DFT results

Formula; Symmetry; Case; Theory; Electronic specific-heat coefficient γ [mJ/(mol K²)]; measured
YRhPtPd; Pmmm; -; PBEsol+DMFT; 13.160; -
NiGaSn; F4̄3m; -; PBEsol+DMFT; 2.523; -
ordered Hf₀.₅Ti₀.₅N; I4₁/amd; -; PBEsol+DMFT; 2.202; -
Cr₃Si (trichromium silicide); Pm3̄n; -; PBEsol+DMFT; 7.768; -
Hf2WPd; P4/mmm; -; PBEsol+DMFT; 6.600; -
Pd3Ag; Pmm2; -; PBEsol+DMFT; 12.676; -
Nb₂PtNi; I4/mmm; -; PBEsol+DMFT; 9.004; -
Nb₂Co₃Zn₂; R3̄m; (0001) surface, 12.6 Å film; PBEsol+DMFT; 13.307; -
Hf₃MoW₂N₆; R32; -; PBEsol+DMFT; 13.04; -
Hf₂MnIn; P4/mmm; -; PBEsol+DMFT; 4.836; -
V₂AuS₄; Imm2; (110) surface, 6.1 Å film; PBEsol+DMFT; 10.038; -
ZrRh2; Fd-3m; -; PBEsol+DMFT; 8.511; -
ScV₃N₄; Cmmm; -; PBEsol+DMFT; 19.976; -
Ca2RhPt3; R-3m; -; PBEsol+DMFT; 5.682; -
TiCo₂Ga; I4/mmm; -; PBEsol+DMFT; 19.916; -
TaNb₂MoCo₈; P3m1; -; PBEsol+DMFT; 66.58; -
Pd₇In; I4/mmm; -; PBEsol+DMFT; 21.848; -
Ni3In; Pm-3m; +1.5% shear strain between [001] and [110]; PBEsol+DMFT; 26.920; Ni3In (P63/mmc): Sommerfeld coefficient = 51.6 mJ/(mol K²) (with the phonons' share taken from Ni₃Sn, at a low temperature, from the heat capacity, on a sintered polycrystal)
Ti2Ta; P6/mmm; (10-11) surface, 4.5 Å film; PBEsol+DMFT; 15.528; -
TiMoReS₆; Cm; at 4.5 GPa; PBEsol+DMFT; 4.689; -
Ca₃NbO₄; P2/c; on the lattice of Ca3VO4; PBEsol+DMFT; 6.440; -
FeGe₂ (iron digermanide); I4/mcm; -0.8% uniaxial strain along [001]; PBEsol+DMFT; 33.60; -
FeCuSi; Cmcm; -; PBEsol+DMFT; 13.407; -
HfPdFeGa; I4̄m2; +2.4% shear strain between [001] and [110]; PBEsol+DMFT; 20.852; -